First-principles data

PbCs2Br4 (space group C2/m), on the lattice of Rb2PbBr4 by PBEsol (remark: doubtful: it relaxed to a cell whose proportions differ from the given one's by over 8%) → calculated E_gap 2.72 eV
1T-PdSe2, +2% uniaxial strain along [0001], other dimensions held by WC → calculated E_gap 0.00 eV [experiment: unstrained PdSe2 (layered pentagonal, Pbca): band gap = 0.5 eV (optical transmission and reflection)]
Ba2Ag5LaSe5S (space group Cm), +1% biaxial strain in the (010) plane by r²SCAN50 → calculated E_gap 4.38 eV
AgRbTe (space group Pmma) by HSE06 → calculated E_gap 1.93 eV
Ga2InP3 (space group C2), (100) facet, 17.7 Å film by HISS+SOC → calculated E_gap 2.10 eV
SnHfS4 (space group C2/m) by HSE06+D3(BJ) → calculated E_gap 0.91 eV
ThCe2Rb3S6 (space group C2/m) by r²SCAN+rVV10 → calculated E_gap 0.00 eV
TiHf2SiC4 (space group P3m1) by PBE0 → calculated E_gap 2.30 eV
ZrHfS6 (space group Pm) by AK13 → calculated E_gap 1.87 eV
NbPdCu4 (space group F-43m) by r²SCAN → calculated E_gap 0.00 eV
Co2TiSi6 (space group P-3m1), -3% biaxial strain in the (11-20) plane, other dimensions held by revTPSS → calculated E_gap 0.00 eV
Rh3Te2 (space group Cmcm) by HSE06 → calculated E_gap 0.00 eV
Xe (space group P63/mmc), at 3 GPa by optB86b-vdW → calculated E_gap 6.42 eV [experiment: Xe (solid): band gap = 9.3 eV (solid, at zero pressure)]
scheelite-type ZrGeO4, -1.5% biaxial strain in the (001) plane by TPSS → calculated E_gap 4.35 eV
CuBaTeF (space group P4/nmm) by HSE06 → calculated E_gap 1.94 eV [experiment: band gap = 2.3 eV (298 K, bulk sample)]
Bi3SbO8 (space group P-1) by HSE06 → calculated E_gap 3.00 eV
VSnTe4 (space group P-6m2) by HSE06 → calculated E_gap 0.00 eV
Tb2C2Te (space group C2/c) by HSE06 (remark: 4f levels left out) → calculated E_gap 0.00 eV
rock-salt SrTe by HSE06 → calculated E_gap 2.48 eV [experiment: smallest direct gap = 3.6 eV (optical spectroscopy)]
GaPd6Mg (space group Cmmm) by r²SCAN → calculated E_gap 0.00 eV
Ga2CaAs2 (space group P6_3/mmc) by HSE06 → calculated E_gap 0.48 eV
Al6Mg2CaO12 (space group P-6) by HSE06 → calculated E_gap 5.13 eV
Ga2AgNaTe4 (space group I-4) by TPSSh → calculated E_gap 1.44 eV
CsLiTeCl6 (space group P312), (11-20) surface, 9.9 Å film by HSE06 → calculated E_gap 2.50 eV
MgRhAs (space group P-62m) by r²SCAN → calculated E_gap 0.00 eV
VGaO4 (space group C2/m) by r²SCAN → calculated E_gap 2.35 eV
KHg2NbMo2Te2Se4 (space group Amm2) by HSE06 → calculated E_gap 1.00 eV
CoCaP2O7 (space group P-1) by GW (G₀W₀@r²SCAN) → calculated E_gap 4.95 eV
GaZn6Ag (space group Amm2) by r²SCAN → calculated E_gap 0.00 eV
GaTa2C (space group R-3m) by HSE12s → calculated E_gap 0.00 eV
GaPt2Li (space group Fm-3m) by r²SCAN → calculated E_gap 0.00 eV
ScMo2Mn9 (space group C2) by r²SCAN → calculated E_gap 0.00 eV